The element manganese has an ionization energy of 717 kJ/mol. What is the ionization energy of iron? It is 762 kJ/mol. The ionization energy of cobalt is 760 kJ/mol. Nickel has an ionization energy of 737 kJ/mol. In the gas phase, copper has an ionization energy of 745 kJ/mol as a free atom. The element zinc has an ionization energy of 906 kJ/mol. Tables give the ionization energy of gallium as 579 kJ/mol. The ionization energy of the germanium atom is 762 kJ/mol. The element arsenic has an ionization energy of 944 kJ/mol. The ionization energy of selenium is 941 kJ/mol.